Simulation summary

Tl2InVF6 (space group P-1); r²SCAN+U; Vzz(V) -9.22 ×10²¹ V/m²; V-site field-gradient asymmetry parameter 0.13; V quadrupolar coupling magnitude 11.6 MHz; maximum vanadium nuclear quadrupole resonance (NQR) frequency 2.48 MHz
CaMn2P2 (space group I4/mmm, #139), (101) face, outermost layer P, subsurface Mn, from the bulk band edges; hybrid DFT (HSE06); surface electron affinity 4.41 eV
MnO2 (space group Pbcn, #60); DFT (r2SCAN); maximum local magnetic moment 2.37 Bohr magnetons; saturation magnetization 0.00 T; min(E_non-FM) − EFM -47 meV per magnetic atom; vs experiment: MnO2 (P42/mnm): ordered moment 2.34 μB (for Mn)
LuVO3 (space group Pnma, #62); r²SCAN+U shifted to the HSE06 gap; calculated absorption onset relative to the band gap 0.02 eV; photon energy hν at the 10 per micron onset of direct absorption 2.99 eV; α_dir(589 nm) 0.00 per μm; photovoltaic efficiency limit of a 0.5 μm film from direct optical transitions 12.1 %
GeSSe (space group P-3m1); rVV10; atomic volume 22.1 A^3/atom
Mn12O5F19 (space group P1, #1); r²SCAN+U; ΔHf -2.66 eV per atom
CaHf2Rh3 (space group P4/mmm, #123); DFT (r2SCAN); intraband plasma frequency 4.44 eV; vF,rms 5.27 ×10⁵ m/s; figure of merit ρ0λ 14.2 ×10⁻¹⁶ Ω m²; smallest intraband plasma frequency 3.85 eV; maximum plasma energy ħω_p 5.44 eV; ρλ product along the best axis 10.1 ×10⁻¹⁶ Ω m²
BaPt4Cd (space group F-43m, #216), (001) in-plane biaxial strain of -2%; DFT (r2SCAN); softest optical mode frequency at q = 0 (negative if unstable) 57.43 1/cm
Pb2CuS3 (space group Immm, #71); SevenNet-l3i5 (machine-learned potential); softest optical mode frequency at q = 0 (negative if unstable) -60.62 1/cm
Na3Y2USe6 (space group C2/m, #12); r²SCAN+rVV10 shifted to the HSE06 gap; index of refraction along a at a wavelength of 589 nm 2.11; nb(589 nm) 2.12; refractive index at 589 nm normal to the ab plane 2.27
cubic LaAlO3 (space group Pm-3m), ion: Cu, by: interstitial, directions: 1; a learned potential (on structures that it relaxed and DFT didn't); copper interstitial migration energy along the most favorable pathway (machine-learning potential) 1.06 eV
ScAlTe3 (space group Ama2, #40); DFT (r2SCAN); powder d_eff 15.2 pm/V; maximum SHG coefficient d for parallel pump and harmonic polarizations 30.2 pm/V; Miller's delta 0.050 pm/V
RbZnScF6 (space group Imma, #74); DFT (r2SCAN); per-atom electron population of the occupied Rb(4p) states 6.0; Rb 4p-band center vs. VBM (occupied states) -8.85 eV; per-atom electron population of the occupied Zn(3d) states 10; Zn 3d-band center vs. VBM (occupied states) -2.89 eV; per-atom electron population of the occupied Sc(3d) states 1.0; Sc 3d-band center vs. VBM (occupied states) -3.77 eV
MoCr5 (space group Cmmm, #65); DFT-PBEsol; ΔHf 0.06 eV per atom
MgAl2GeN4 (space group I-42m, #121); DD-RSH-CAM with spin-orbit coupling; calculated DD-RSH-CAM minimum direct gap minus fundamental gap 0.00 eV
Cs2SiSe3 (space group C2/m, #12); r²SCAN+rVV10; stiffness matrix element C44 5.2 GPa; stiffness matrix element C55 10.0 GPa; stiffness matrix element C66 2.4 GPa; stiffness matrix element C15 6.8 GPa; stiffness matrix element C25 0.1 GPa; stiffness matrix element C35 -0.5 GPa
Au2AgAl (space group R-3m, #166); DFT-PBEsol; softest optical mode frequency at q = 0 (negative if unstable) 52.46 1/cm; basal-plane resistivity due to electron-phonon scattering at 300 K 8.606 μΩ-cm; 300 K lattice-scattering resistivity along c 7.672 μΩ-cm; λ 0.277; electron mean free path λ (300 K) 18.75 nm
Ag2TeO5 (space group Cc, #9); DFT (r2SCAN) (remark: without LO-TO splitting); ω_max(Γ) 757 1/cm
Ba3Ti4Nb4O21 (space group C2/c, #15); DFT (r2SCAN); average Bader volume per Ba atom 23.4 Å³; average Bader volume per Ti atom 6.9 Å³; average Bader volume per Nb atom 9.0 Å³; average Bader volume per O atom 13.5 Å³
CsRb2Bi (space group Fm-3m); r²SCAN+rVV10; Cs RMS displacement per axis at 0 K 0.065 angstrom; Rb RMS displacement per axis at 0 K 0.060 angstrom; Bi RMS displacement per axis at 0 K 0.045 angstrom
LaSiBO5 (space group P31, #144), temperature: 300; Boltzmann equation in PET-MAD, on a structure that the potential relaxed and DFT didn't; average κL at 300 K (MLIP, BTE) 2.91 W/m-K; κL along the highest-κL direction (BTE, MLIP, 300 K) 4.29 W/m-K; lattice contribution to the thermal conductivity at 300 K, minimized over direction (Boltzmann equation, ML interatomic potential) 2.22 W/m-K; ratio of largest to smallest principal lattice thermal conductivity at 300 K from the phonon Boltzmann equation with a machine-learnt potential 1.93; mean phonon thermal conductivity κph at 300 K for isotopically pure material (Boltzmann transport, machine-learned force field) 2.94 W/m-K; mean relative phonon linewidth at 300 K (BTE, machine-learning potential) 1.80 %
MgHg5Te6 (space group P3m1, #156); hybrid DFT (HSE06); calculated electronic band gap 0.25 eV
ErScO2Te (space group P21/m, #11); DFT (r2SCAN); conduction-band density-of-states effective mass 1.3 mₑ; 300 K effective density of conduction-band states NC 3.7e+19 per cm³; spacing of the two lowest CBs 0.00 eV; hole effective mass 0.52 mₑ; DOS effective mass m*_DOS (holes) 1.5 mₑ; effective density of states in the valence band at 300 K 4.4e+19 per cm³
Hg5S4Se (space group Cm); DFT-PBEsol; softest optical mode frequency at q = 0 (negative if unstable) 21.80 1/cm
AgCr2Te4 (space group Fd-3m, #227); r²SCAN+rVV10; electronic density of states N(EF) with SO coupling 0.29 per eV per atom
Fe3Al4 (space group I4/mmm, #139); DFT (r2SCAN); bulk resistivity times mean free path along the axis where the product is largest 20.5 ×10⁻¹⁶ Ω m²; spin polarization P of the electric current 48 %
LiMgPtGe (space group F-43m, #216); DFT (r2SCAN); Pt-5d N(EF) per eV per Pt atom 0.25; Ge-4s N(EF) per eV per Ge atom 0.059; Ge-4p N(EF) per eV per Ge atom 0.58
MgZrSiO5 (space group Cc); DFT (r2SCAN); ΔHf -3.24 eV per atom
SrYMg4Pt2 (space group Amm2, #38); hybrid DFT (HSE06); density of states within about 0.2 eV of the Fermi energy 0.454 states/eV per atom
TlCeCuSe3 (space group Cmcm, #63); r²SCAN+rVV10; electron effective mass 33.00 mₑ
Co3(AsO4)2 (space group P21/c); r²SCAN+U; maximum local magnetic moment 2.61 Bohr magnetons; saturation magnetization 0.00 T; min(E_non-FM) − EFM -7 meV per magnetic atom
VO2 (space group C2/m, #12); r²SCAN+U; V RMS displacement per axis at 298 K 0.060 angstrom; O RMS displacement per axis at 298 K 0.078 angstrom